First-principles data

LaIrPdGa₂ (P4/nmm, no. 129) by r2SCAN meta-GGA -> theoretical band gap with SOC 0.00 eV
GaN, substitutional Cd on the Ga site by HSE06 hybrid DFT (remark: further charges may be stable) -> ZPL of the conduction-band-to-defect transition (initial charge state 0) 2.63 eV, mean phonon energy ħω for electron capture at q = 0 59 meV
monoclinic KLuW₂O₈ by HSE06+D3 -> lattice constant a 10.540 Å, b-axis lattice constant 10.195 Å, lattice constant c 7.417 Å, β 130.75 ° [measured: a = 10.576, b = 10.214, c = 7.487 Å (single crystal, single-crystal X-ray diffraction, on the paper's own axes)]
Sr2CuO3 (Immm) by DFT (PBEsol) -> min. optical phonon freq. at Γ (imag. as negative) 119.1 1/cm
CrTaMo₄Te₆ (Pm, no. 6) by r2SCAN+rVV10 -> theoretical density 7.06 g/cc, energy above the convex hull of competing phases 130 meV/atom, cohesive energy of the solid 4.45 eV/atom, density of states at the Fermi level 0.41 per eV per atom
Fe₂PdS₄ (Imma, no. 74) by r2SCAN+rVV10 -> theoretical density 4.77 g/cc, energy above the convex hull of competing phases 63 meV/atom, cohesive energy of the solid 4.27 eV/atom, density of states at the Fermi level 0.75 per eV per atom
KAuC₂ (P4/mmm, no. 123) by DFT (PBEsol) -> min. optical phonon freq. at Γ (imag. as negative) 43.51 1/cm, average ε_∞ 4.285, orientationally averaged refractive index in the long-wavelength limit 2.070
LaNbO₃(TeO₃) (P1̄, no. 2) by HSE06 hybrid DFT -> theoretical energy gap 4.8 eV
Ca4As2Se (Fd-3m) by HSE06 hybrid DFT -> theoretical energy gap 1.7 eV
Ba₃UZr₂O₉ (P3̄m1, no. 164) by r2SCAN+U (remark: has imaginary modes) -> lowest phonon frequency ω_min (imaginary shown as negative) -108 1/cm, phonon cutoff frequency 785 1/cm, zone-center wavenumber ν_LO of the highest longitudinal mode 766 1/cm
SrSbS3 (C2/m) by HSE06 hybrid DFT -> theoretical smallest direct gap 1.03 eV, theoretical band gap with SOC 0.90 eV, theoretical min. direct gap (incl. SOC) 0.99 eV
BaB₂Se₄ (Cc, no. 9) by r2SCAN+rVV10 with HSE06 band edges -> n-type doping limit below the CBM 1.11 eV